Computed values

At the r2SCAN+U level, V2TiO6 in Cm shows an energy separation to the next valence band of the same spin of 0.51 eV.
At the r2SCAN + spin-orbit coupling level, n-type carriers in BaVO6As in P2_1/c (remark: The electrons are so heavy that they may hop rather than move in bands, which the calculation assumes) shows a Seebeck coefficient α for a doping density of 1e+18/cm³ at 900 K of -785 μV K⁻¹, a Seebeck coefficient α for a doping density of 1e+19/cm³ at 900 K of -586 μV K⁻¹, a Seebeck coefficient α for a doping density of 1e+20/cm³ at 900 K of -387 μV K⁻¹ and a Seebeck coefficient α for a doping density of 1e+21/cm³ at 900 K of -183 μV K⁻¹.
According to DFT-PBEsol, the (111) surface of L12 Ni3Ge in Pm-3m (4.1 Å film) has a WF of 5.0 eV.
At the r2SCAN + spin-orbit coupling level, HgKAs in P6_3/mmc (remark: The undoped crystal's own electrons and holes change the coefficient by 10 μV/K or more up to 10²⁰ per cm³ at 300 K, up to 10²⁰ at 600 K and up to 10²⁰ at 900 K, and the second set's often at heavier doping and lower temperature too. Those values, of which some even have their sign reversed, hang on the gap, and on giving electrons and holes the same relaxation time. r2SCAN usually makes a gap too narrow) shows a relaxation-time-normalized electrical conductivity of the undoped crystal at 300 K of 1.9 ×10¹⁸ per Ω m s, a relaxation-time-normalized electrical conductivity of the undoped crystal at 600 K of 5.9 ×10¹⁸ per Ω m s and a relaxation-time-normalized electrical conductivity of the undoped crystal at 900 K of 11 ×10¹⁸ per Ω m s.
At the DFT-r2SCAN level, ThSr2F8 in I4/mmm shows a ΔHf of -4.3 eV/atom.
According to DFT-PBEsol, MgGaInSe4 in R3m has a lowest optical phonon frequency at Γ (imaginary shown as negative) of 30.99 cm-1.
According to DFT-HSE06, BiGeSbO6 in P-31c has a magnetization M of 0.0 μB per atom.
According to DFT-r2SCAN, 2H-niobium diselenide in P6_3/mmc (remark: the magnetic order is undecided) has a maximum local moment m_max of 0.57 μ_B, a spontaneous magnetization of 0.15 T, a Fermi-level spin polarization magnitude of 60 % and a min(E_non-FM) − EFM of 1 meV per magnetic atom.
At the DFT-PBEsol level, Au2PdSn in I-4m2 shows a lattice parameter a of 4.110 Å, a lattice constant c of 8.248 Å, a crystallographic density Dx of 14.76 g/cc and a mean nearest-neighbour (NN) spacing of 2.906 Å.
According to r2SCAN+rVV10, BiRhSr in P2_1/m has a principal component of the electric field gradient at the strontium site of -6.63 ×10²¹ V/m², a ηQ(Sr) of 0.31, a magnitude of CQ(Sr) of 48.9 MHz, a frequency of the uppermost Sr NQR line of 8.09 MHz, a principal component of the electric field gradient at the rhodium site of 3.45 ×10²¹ V/m² and a ηQ(Rh) of 0.85.
At the DFT-r2SCAN level, chalcopyrite silver aluminum sulfide (3 GPa) shows a computed direct gap Eg,dir of 2.652 eV. In the lab, AgAlS2 (I-42d) at ambient pressure shows a band gap of 3.13 eV (single crystal, room-temperature gap).
At the r2SCAN+rVV10 level, C4H14CaN2O7 in P-1 shows a principal component of the electric field gradient at the calcium site of 1.90 ×10²¹ V/m², a ηQ(Ca) of 0.02, a magnitude of CQ(Ca) of 1.88 MHz and a frequency of the uppermost Ca NQR line of 0.402 MHz.
According to r2SCAN+rVV10, RbGdHgTe3 in Cmcm has an energy separation to the next valence band of the same spin of 0.10 eV.
According to DFT-r2SCAN, Be2GeCl6 in C2/c has a ΔHf of -1.3 eV/atom.
At the DFT-r2SCAN level, ScF3 in P3121 shows a volume of 13 A^3/atom. Experimentally, ScF3 (Pm-3m) has a volume of 16.15 Å³/atom (300 K, diffraction).
At the DFT-r2SCAN level, CsSbO2 in C2/c shows a magnitude of CQ(Sb) of 494 MHz, a frequency of the uppermost Sb NQR line of 140 MHz, a principal component of the electric field gradient at the oxygen site of 7.97 ×10²¹ V/m², a ηQ(O) of 0.43, a magnitude of CQ(O) of 4.94 MHz and a frequency of the uppermost O NQR line of 1.43 MHz.
According to DFT-PBEsol, V2Nb in Fd-3m has a Drude plasma energy ħω_p averaged over directions of 3.335 eV, a bulk resistivity × MFP, directional mean of 7.905 10⁻¹⁶ Ω m², a Poisson's ratio from the Hill-averaged bulk and shear moduli of 0.432, an aggregate compressional wave velocity VP of 5.697 km/s, a polycrystalline transverse sound velocity of 1.974 km/s and a Debye characteristic temperature from elastic data of 272.7 K.
At the DFT-r2SCAN level, Sc4HfRu in P4/mmm shows a resistivity–mean free path product along the worst axis of 38.6 ×10⁻¹⁶ Ω m².
According to DFT-r2SCAN, Ta5ScC5 in C2/m has a resistivity–mean free path product along the worst axis of 24.1 ×10⁻¹⁶ Ω m².
According to DFT-r2SCAN, the In4PdPt2(10-11) surface in R-3m (3.6 Å thick layer) has a computed band gap of 0.0 eV.
At the DFT-r2SCAN level, Fe2TiO5 in Cmc21 shows a T_ord (mean field) of 804 K, a ΘCW of -887 K, a magnon bandwidth of 93 meV and a maximum spin-wave velocity of 36 km/s.
According to r2SCAN with HSE06 band edges, Al on Ca's site in CaAlTaO5 in C2/c has a number of unpaired electrons (q = +1) of 0.00, a number of unpaired electrons (q = 0) of 1 and a number of unpaired electrons (q = -1) of 0.00.
At the DFT-r2SCAN level, Ga3PtSr2 in P6_3/mmc shows a resistivity–mean free path product along the worst axis of 29.2 ×10⁻¹⁶ Ω m².
At the DFT-r2SCAN level, AlZn2Zr3 in P4/mmm shows a density of states at the Fermi level of 0.66 per eV per atom.
At the r2SCAN + spin-orbit coupling level, Ir12Rh3Ni in P4/mmm shows a spin-only saturation magnetization μ₀M_s of 0.11 T.
At the DFT-r2SCAN level, La10GaSi5 in C2 shows a per-atom electron population of the occupied La(5d) states of 2.2, an occupied La 5d band center relative to the Fermi level of -1.61 eV, a per-atom electron population of the occupied La(4f) states of 0.1, an occupied La 4f band center relative to the Fermi level of -1.25 eV, a per-atom electron population of the occupied Ga(4s) states of 1.1 and an occupied Ga 4s band center relative to the Fermi level of -5.89 eV.
According to DFT-r2SCAN, AuLa2Ca in Cmcm has a volume of 33 A^3/atom.
At the HSE06 + spin-orbit coupling level, n-type carriers in Al2SrSi2 in P-3m1 shows a maximum power factor per unit relaxation time (PF/τ) at 300 K of 12 ×10¹⁰ W/(m K² s), a maximum power factor per unit relaxation time (PF/τ) at 600 K of 36 ×10¹⁰ W/(m K² s) and a maximum power factor per unit relaxation time (PF/τ) at 900 K of 64 ×10¹⁰ W/(m K² s).
According to DFT-r2SCAN, Be3ZnO4 in I-42m has a crystallographic density Dx of 4.10 g/cc, an energy above the convex hull of competing phases of 83 meV/atom and a crystal binding energy relative to isolated atoms of 5.59 eV/atom.
At the DFT-PBEsol level, V2Ta4Ge5 in Ibam shows a ΔHf of -0.4 eV/atom.
At the r2SCAN+U level, NiMgSi2O6 in C2/c shows a shear modulus G of 83 GPa and a Young's modulus (Y) of 206 GPa.
According to PET-OMat-S+D3(BJ) (machine-learned potential), ordered In0.75Ga0.25As0.5Sb0.5 in Cm has a Hill-averaged shear modulus GH of 23.60 GPa, a Young's modulus (Voigt–Reuss–Hill average) of 60.99 GPa, a Poisson's ratio from the Hill-averaged bulk and shear moduli of 0.292, a Vickers hardness predicted by an empirical model of 3.564 GPa, an aggregate compressional wave velocity VP of 3.802 km/s and a polycrystalline transverse sound velocity of 2.061 km/s.